Simulation summary

Compound, Space group, System, Theory, Remark, Result, lab value
hexagonal Na3Bi(0001), P6_3/mmc, 5.6 Å film, DFT-HSE06, -, calculated energy band gap 0.00 eV, "Na3Bi (6-layer polytype, P63/mmc): band gap = 0.07 eV (film, 4 layers, 4.5 K, scanning tunnelling spectroscopy)"
hexagonal TiAlB4, P6/mmm, -, DFT-r2SCAN, -, ρph(300 K) along the best-conducting direction (r2SCAN) 10.51 μΩ·cm; resistivity anisotropy ρ_max/ρ_min (r2SCAN) 1.13; ρph(77 K) from Ziman's formula with r2SCAN 0.36 μΩ·cm; temperature coefficient of resistivity (TCR) due to electron-phonon scattering at 300 K 0.536 % per K; Drude relaxation time at 300 K (r2SCAN) 15.0 fs; plasma energy ħω_p (r2SCAN) 5.35 eV, -
alpha-BeSO4, -, +2.4% biaxial strain in the (001) plane, DFT-PBEsol, -, isotropic aggregate VS 3.655 km s⁻¹; elastic Debye temperature θD 516.0 K, -
orthorhombic Ta3Ni2RuSi3, Amm2, -, DFT-PBE, -, formation energy -0.61 eV per atom, -
fcc Pb, -, -, PET-OMAD-S (machine-learned potential), -, V/N 30.1 A^3/atom, volume = 30.32 Å³/atom (diffraction)
trigonal PtCuSn2, P-3m1, +0.8% biaxial strain in the (0001) plane, PET-OMAD-S (machine-learned potential), -, V/N 19.4 A^3/atom, -
cubic HgPb3F8, Pm-3m, -, DFT (LDA), -, formation energy -2.29 eV per atom, -
monoclinic Ba5Sb2Te5F6, Pm, -, rev-vdW-DF2, -, calculated minimum direct band gap 0.26 eV, -
hcp Li, -, -, DFT-PBEsol, -, bulk elastic modulus 14 GPa, "Li (phase not stated): bulk modulus = 12 GPa (195 K, cubic, from single-crystal elastic constants)"
cubic Ca6BiAsN2, Fm-3m, -, DFT-r2SCAN, -, static k value 30.3, -
cubic Pd, Fm-3m, +0.75% biaxial strain in the (001) plane, DFT-PBEsol, -, calculated energy band gap 0.00 eV, "unstrained Pd (Fm-3m): band gap = 0 eV (a metal, no gap)"
cubic HfAu2Zn, Fm-3m, -, PET-OMAD-S (machine-learned potential), -, GH 23.43 GPa; Young's modulus (Voigt–Reuss–Hill average) 66.78 GPa; elastic constant C11 162.1 GPa; elastic constant C12 141.4 GPa; elastic constant C44 40.19 GPa; Poisson's ratio (Voigt–Reuss–Hill average) 0.425, -
tetragonal ordered Cs0.5Li0.5Br0.5Cl0.5, P4/nmm, pair: Br Cl, "PET-MAD, in a cluster expansion on structures that the potential relaxed and DFT didn't", -, critical temperature for disordering predicted by a machine-learned interatomic potential's cluster expansion 167 K; temperature at which the structure becomes fully disordered in a cluster expansion trained on machine-learning potential energies 1643 K; cluster-expansion antisite content at 1000 K based on a machine-learning force field 42.2 %; cluster-expansion ordering energy based on a machine-learned interatomic potential 6 meV atom⁻¹, -
Si3Ge2Sn, P3m1, "(11-20) surface, 8.1 Å film, hydrogen-capped", HSE03, -, calculated energy band gap 1.62 eV, -
monoclinic P2TeO7, P2_1/c, -, r2SCAN+rVV10, -, density 3.87 g/cm^3; E_hull (compound itself excluded from the hull) 12 meV atom⁻¹; cohesive energy (E_coh) 4.89 eV per atom, -
cubic Cs2PbNiF6, Fm-3m, -, r2SCAN+U, -, density 5.97 g/cm^3, -
cubic Ag3NbSe4, P-43m, start: r²SCAN, G₀W₀@r2SCAN, -, lowest direct QP gap from one-shot GW starting from r2SCAN 2.85 eV; smallest vertical gap minus band gap by single-shot GW on r2SCAN orbitals 0.38 eV, -
tetragonal RbB2F7, P-42_1m, -, DFT-HSE06, -, calculated minimum direct band gap 10.93 eV, -
rhombohedral LaAlO3, R-3c, at 4 GPa, DFT-PBEsol, without LO-TO splitting, highest Γ-point phonon frequency 777 cm^-1, -
antifluorite Mg2Sn, -, "+2% biaxial strain in the (001) plane, other dimensions held", DFT-PBEsol, -, lowest Γ-point phonon frequency excluding acoustic modes (imaginary reported as negative) 176.3 cm^-1, -
trigonal Li2HfF6, P-31m, -, DFT-r2SCAN, -, "lattice thermal conductivity along the most conductive direction at 300 K (BTE, r2SCAN) 3.79 W/(m·K); mean free path above which phonons carry half of the heat at 300 K (Boltzmann transport, r²SCAN) 9.1 nm; mean κ_lat at 300 K with no phonon–isotope scattering (r2SCAN phonon BTE) 3.32 W/(m·K); Γ_4ph/Γ_total of heat-carrying phonons at 300 K (r2SCAN, BTE) 10 %", -
Bi2InGaO6, Pm, -, r2SCAN+rVV10, -, net magnetic moment μ 0.00 Bohr magnetons per atom, -
cubic NaAg2Sb, Fm-3m, -, DFT-PBEsol, -, lowest Γ-point phonon frequency excluding acoustic modes (imaginary reported as negative) 71.34 cm^-1, -
antiperovskite Sc3AlC, Pm-3m, -, DFT-r2SCAN, -, density 3.16 g/cm^3; E_hull (compound itself excluded from the hull) -145 meV atom⁻¹; cohesive energy (E_coh) 5.35 eV per atom; D(EF) 0.09 per eV per atom, -